Calculated properties

We ran r2SCAN+D4 on Ag(C<sub>3</sub>H<sub>4</sub>N<sub>2</sub>)<sub>2</sub>(BF<sub>4</sub>) in P-1 and found that its shear modulus is 4 GPa and its Young's modulus is 10 GPa.
We ran r²SCAN on Ag<sub>2</sub>GaAl in Pmm2 and found that its mean Bader charge (Ag) is -0.42 e, its mean Bader charge (Ga) is -0.01 e and its mean Bader charge (Al) is 0.86 e.
When AgTaS<sub>3</sub> in P2<sub>1</sub>/m is calculated with r2SCAN+rVV10, the volume is 19.3 Å³/atom. Experiment gives AgTaS3 (Cmc21) a volume of 18.39 Å³/atom (diffraction).
We ran MACE-MPA-0 (machine-learned potential) on RhZn2Al6 in P-62m and found that its energy of formation is -0.26 eV/atom.
When In<sub>2</sub>AlCrTe<sub>6</sub> in C2/c is calculated with r2SCAN+rVV10, the net moment is 0.00 μB/atom.
We ran r2SCAN with HSE06 band edges on Sr on Ag's site in AgInW2O8 in P2/c (in the growth that favours it most) (remark: further charges may be stable) and found that its formation energy with Fermi level at valence band top (charge +1) is -1.44 eV and its formation energy with Fermi level at valence band top (charge 0) is 1.36 eV.
We ran r²SCAN on V<sub>3</sub>CoRu<sub>2</sub> in P4/mmm and found that its magnetisation is 0.37 T and its spin polarisation at Fermi level is 15 %.
When TaVPd<sub>2</sub>Al<sub>2</sub> in P-4m2 is calculated with GGA-PBEsol, the volume is 17.2 Å³/atom.
When Mn<sub>4</sub>Pd<sub>3</sub>Pt in P4/mmm is calculated with r²SCAN (remark: not the ground state), the lowest optical phonon at the zone centre (negative if imaginary) is 65.43 cm⁻¹.
When Mg2Al2S2Se3 in P-3m1 (-4.5% uniaxial strain along [1-100]) is calculated with r2SCAN0, the calculated band gap is 2.84 eV.
We ran r2SCAN with HSE06 band edges on interstitial H in zinc-blende GaN in F-43m (in the growth that favours it most) and found that its formation energy with Fermi level at valence band top (charge +1) is 0.29 eV and its formation energy with Fermi level at valence band top (charge -1) is 5.59 eV.
When In<sub>3</sub>SbTe<sub>2</sub> in Immm is calculated with r²SCAN, the phonon-limited resistivity at 300 K is 18.0 μΩ cm.